{"formula": "Zr2TaVN4", "sg": "P3m1", "xc": "DFT-PBEsol", "remark": "without LO-TO splitting", "highest optical phonon frequency at Γ [1/cm]": 664}
{"formula": "6H-strontium manganite", "xc": "r2SCAN+U", "remark": "has imaginary modes; without LO-TO splitting", "highest optical phonon frequency at Γ [1/cm]": 818, "experiment": "SrMnO3 (Pm-3m): highest zone-centre phonon = 508 cm⁻¹ (polycrystal, 95.8% dense, 80 K, Raman)"}
{"formula": "TaNi2Sn", "sg": "Fm-3m, no. 225", "xc": "DFT (r2SCAN)", "remark": "without LO-TO splitting", "highest optical phonon frequency at Γ [1/cm]": 186}
{"formula": "orthorhombic terbium cobaltite", "xc": "r2SCAN+U", "remark": "without LO-TO splitting", "highest optical phonon frequency at Γ [1/cm]": 686}
{"formula": "Ta4Cu", "sg": "Fmmm", "xc": "DFT-PBEsol", "remark": "without LO-TO splitting", "highest optical phonon frequency at Γ [1/cm]": 213}
{"formula": "TaGa", "sg": "Cmcm, no. 63", "xc": "MACE-MPA-0 (machine-learned potential)", "remark": "without LO-TO splitting", "highest optical phonon frequency at Γ [1/cm]": 274}
{"formula": "SrPb5Se6", "sg": "C2/m, no. 12", "xc": "hybrid DFT (HSE06)", "remark": "without LO-TO splitting", "highest optical phonon frequency at Γ [1/cm]": 145}
{"formula": "CdBeS2", "sg": "P-4m2", "xc": "DFT (r2SCAN)", "remark": "without LO-TO splitting", "highest optical phonon frequency at Γ [1/cm]": 535}
{"formula": "ordered HgS0.5Se0.25Te0.25", "sg": "I-42m, no. 121", "xc": "Stillinger-Weber (force field)", "remark": "without LO-TO splitting", "highest optical phonon frequency at Γ [1/cm]": 335}
{"formula": "Ga3AlN4", "sg": "I-42m", "case": "-1.5% uniaxial strain along [001]", "xc": "DFT-PBEsol", "remark": "without LO-TO splitting", "highest optical phonon frequency at Γ [1/cm]": 707}
{"formula": "MgHgCdS3", "sg": "P3m1, no. 156", "xc": "DFT-PBEsol", "remark": "without LO-TO splitting", "highest optical phonon frequency at Γ [1/cm]": 375}
{"formula": "GaSnO3", "sg": "P-31m, no. 162", "xc": "SevenNet-0 (machine-learned potential)", "remark": "without LO-TO splitting", "highest optical phonon frequency at Γ [1/cm]": 655}
{"formula": "Cd2Zn3Te5", "sg": "R3m", "xc": "DFT (r2SCAN)", "remark": "without LO-TO splitting", "highest optical phonon frequency at Γ [1/cm]": 192}
{"formula": "SrV6O11", "sg": "Cmcm, no. 63", "xc": "r2SCAN+U", "remark": "has imaginary modes; without LO-TO splitting", "highest optical phonon frequency at Γ [1/cm]": 717}
{"formula": "beta-thulium disilicate", "xc": "DFT (r2SCAN)", "remark": "without LO-TO splitting", "highest optical phonon frequency at Γ [1/cm]": 1100}
{"formula": "VRuCo2", "sg": "P4/mmm", "xc": "DFT-PBEsol", "remark": "without LO-TO splitting", "highest optical phonon frequency at Γ [1/cm]": 245}
{"formula": "ordered Cd0.25Hg0.75Te", "sg": "I-42m, no. 121", "case": "applied [001]–[110] shear of +6.75%", "xc": "DFT (r2SCAN)", "remark": "without LO-TO splitting", "highest optical phonon frequency at Γ [1/cm]": 146}
{"formula": "Ti2WNi", "sg": "Fm-3m, no. 225", "case": "+1.5% axial strain along [001] at fixed cross-section", "xc": "DFT-PBEsol", "remark": "without LO-TO splitting", "highest optical phonon frequency at Γ [1/cm]": 278}
{"formula": "Zn(AsF6)2", "sg": "P-1", "xc": "r2SCAN+rVV10", "remark": "without LO-TO splitting", "highest optical phonon frequency at Γ [1/cm]": 772}
{"formula": "Ag5Al", "sg": "P4/mmm, no. 123", "case": "+0.75% axial strain in the [100] direction", "xc": "PET-OMAD-S (machine-learned potential)", "remark": "without LO-TO splitting", "highest optical phonon frequency at Γ [1/cm]": 233}
{"formula": "BaCa2Ge3O9", "sg": "P-1, no. 2", "xc": "DFT (r2SCAN)", "remark": "without LO-TO splitting", "highest optical phonon frequency at Γ [1/cm]": 856}
{"formula": "silica", "sg": "Ibam, no. 72", "case": "P = 6 GPa", "xc": "PBEsol+D3(BJ)", "remark": "without LO-TO splitting", "highest optical phonon frequency at Γ [1/cm]": 1042, "experiment": "SiO2 (rutile (stishovite), P42/mnm) at ambient pressure: highest zone-centre phonon = 967 cm⁻¹ (Raman scattering)"}
{"formula": "TiInSeS", "sg": "R3m, no. 160", "xc": "DFT-PBEsol", "remark": "without LO-TO splitting", "highest optical phonon frequency at Γ [1/cm]": 356}
{"formula": "YGa3", "sg": "Pm-3m, no. 221", "case": "-2% equibiaxial strain in (001)", "xc": "DFT (r2SCAN)", "remark": "without LO-TO splitting", "highest optical phonon frequency at Γ [1/cm]": 228}
{"formula": "K2PbP4O12", "sg": "I-4, no. 82", "xc": "DFT (r2SCAN)", "remark": "without LO-TO splitting", "highest optical phonon frequency at Γ [1/cm]": 1244}
{"formula": "BaCoRhGe2", "sg": "I-4m2, no. 119", "xc": "SevenNet-l3i5 (machine-learned potential)", "remark": "without LO-TO splitting", "highest optical phonon frequency at Γ [1/cm]": 271}
{"formula": "ScTiRe4", "sg": "F-43m", "xc": "DFT-PBEsol", "remark": "without LO-TO splitting", "highest optical phonon frequency at Γ [1/cm]": 278}
{"formula": "ordered ZnSe0.125Te0.875", "sg": "P3m1, no. 156", "xc": "DFT (r2SCAN)", "remark": "without LO-TO splitting", "highest optical phonon frequency at Γ [1/cm]": 223}
{"formula": "TiNbCr4", "sg": "F-43m", "xc": "DFT (r2SCAN)", "remark": "without LO-TO splitting", "highest optical phonon frequency at Γ [1/cm]": 416}
{"formula": "Sc2B3N5", "sg": "Imm2, no. 44", "xc": "MACE-MPA-0 (machine-learned potential)", "remark": "without LO-TO splitting", "highest optical phonon frequency at Γ [1/cm]": 1080}
{"formula": "AgInGeSe4", "sg": "I-4, no. 82", "xc": "r2SCAN+rVV10", "remark": "without LO-TO splitting", "highest optical phonon frequency at Γ [1/cm]": 277}
{"formula": "cubic zirconium trialuminide", "case": "P = 6 GPa", "xc": "SevenNet-0 (machine-learned potential)", "remark": "without LO-TO splitting", "highest optical phonon frequency at Γ [1/cm]": 302}